DFT results

* Y$_{2}$ScO$_{3}$N [R3m]: r²SCAN volume per atom 15 Å^3/atom
* Ag$_{3}$AsO$_{4}$ [P$\bar{4}$3n], ε$_{biax}$ = +1% in the (001) plane: r²SCAN volume per atom 15 Å^3/atom; vs measured: unstrained Ag3AsO4 (P-43n): volume = 14.31 Å³/atom (diffraction)
* ScCu4P2 [R-3m]: r²SCAN volume per atom 13 Å^3/atom
* AlGaSe$_{3}$ [Cc]: SevenNet-l3i5 (machine-learned potential) volume per atom 29 Å^3/atom
* RbZn$_{2}$F$_{6}$ [P$\bar{3}$1m]: r²SCAN volume per atom 16 Å^3/atom
* Ca$_{8}$Mo$_{7}$O$_{28}$(AsO$_{4}$) [P$\bar{4}$]: r²SCAN+U volume per atom 13 Å^3/atom
* K3Tl3CrBr8 [C2/m]: r²SCAN+U+rVV10 volume per atom 36 Å^3/atom
* CuHgAl$_{4}$ [P4/mmm]: WC volume per atom 18 Å^3/atom